We ran r²SCAN+rVV10 on B3O6Y (Pbcn) and found that its average volume per atom is 9.6 A^3/atom.

We ran GGA-PBEsol on As2Ga3Sb (I-4m2) and found that its average volume per atom is 24.6 A^3/atom.

We ran GGA-PBEsol on MoN2Ti (R3m) and found that its average volume per atom is 11.7 A^3/atom.

When CrSnS2Cl (Pnma) is calculated with GGA-PBE, the average volume per atom is 22.1 A^3/atom.

We ran r²SCAN+rVV10 on Al4S8TcZn (Pmn21) and found that its average volume per atom is 17.7 A^3/atom.

We ran GGA-PBEsol on MoRuTi2 (P4/mmm) and found that its average volume per atom is 14.7 A^3/atom.

We ran r²SCAN on BiF6K (Fm-3m) and found that its average volume per atom is 24.8 A^3/atom. Experiment gives BiF6K (P-4c2) a volume of 17.33 Å³/atom (diffraction).

When La2HfSeS4 (Pmc21) is calculated with r²SCAN+rVV10, the average volume per atom is 22.9 A^3/atom.

When AlN2Sc (P3m1) (-1.5% (0001) biaxial strain) is calculated with LAK, the average volume per atom is 12.4 A^3/atom.

When Ni6O8Si (Fm-3m) is calculated with r²SCAN+U, the average volume per atom is 9.5 A^3/atom.

When Co2MnNi2Th (Cmmm) is calculated with r²SCAN, the average volume per atom is 14.5 A^3/atom.

We ran r²SCAN+rVV10 on Al2MgTe4 (I-42m) and found that its average volume per atom is 31.9 A^3/atom.

When B3InN4 (P-43m) is calculated with rev-vdW-DF2, the average volume per atom is 8.2 A^3/atom.

When PbFCl-type FLaSe is calculated with r²SCAN, the average volume per atom is 20.6 A^3/atom.

When Al2Co2Na2O7 (P-31m) is calculated with r²SCAN, the average volume per atom is 10.2 A^3/atom.

When Ge2Nd4SSe (I-4m2) is calculated with r²SCAN+rVV10, the average volume per atom is 26.6 A^3/atom.

When elpasolite F6InNaRb2 is calculated with PET-OMAD-S (machine-learned potential), the average volume per atom is 16.5 A^3/atom.

When RbScS2 (R-3m) is calculated with PET-MAD-S 1.6 (machine-learned potential), the average volume per atom is 24.4 A^3/atom. When it is measured, the volume is 23.98 Å³/atom (293 K, diffraction).

When CuAu-type NiPt is calculated with GGA-PBE, the average volume per atom is 13.4 A^3/atom.

When GdPtSb (P-62m) is calculated with GGA-PBE, the average volume per atom is 23.0 A^3/atom.

We ran r²SCAN on Br6Cs2IrTl (P-3m1) and found that its average volume per atom is 40.7 A^3/atom.

We ran PET-OMAD-S (machine-learned potential) on bcc V (under an applied pressure of 3 GPa) and found that its average volume per atom is 12.7 A^3/atom. When V (Im-3m) at ambient pressure is measured, the volume is 13.88 Å³/atom (diffraction).

We ran r²SCAN on KP2N3F2 (P31m) and found that its average volume per atom is 13.6 A^3/atom.

When Al2C2NTi5 (R-3m) is calculated with r²SCAN, the average volume per atom is 12.9 A^3/atom.

We ran PET-OMat-S (machine-learned potential) on rhombohedral BaO3Ti and found that its average volume per atom is 13.6 A^3/atom. Experiment gives BaO3Ti (R3m) a volume of 12.83 Å³/atom (diffraction).

When Cs3GaF6 (Fm-3m) is calculated with r²SCAN+rVV10, the average volume per atom is 20.2 A^3/atom. Experiment gives it a volume of 21.08 Å³/atom (diffraction).

We ran LDA on MoRuZr2 (Fm-3m) and found that its average volume per atom is 16.9 A^3/atom.

We ran r²SCAN on Na3O4V (Pnma) and found that its average volume per atom is 12.4 A^3/atom.

We ran r²SCAN on α-GaLiO2 and found that its average volume per atom is 8.8 A^3/atom. When GaLiO2 (Pna21) is measured, the volume is 10.75 Å³/atom (diffraction).

When Na (Im-3m) (at 8 GPa) is calculated with EAM (force field), the average volume per atom is 23.1 A^3/atom. In experiments on Na (Im-3m) at ambient pressure, the volume is 37.71 Å³/atom (5 K, diffraction).

We ran GGA-PBEsol on zincblende AsIn and found that its average volume per atom is 28.2 A^3/atom. When it is measured, the volume is 27.79 Å³/atom (diffraction).

We ran r²SCAN on F8Pd3 (C2/m) and found that its average volume per atom is 14.2 A^3/atom.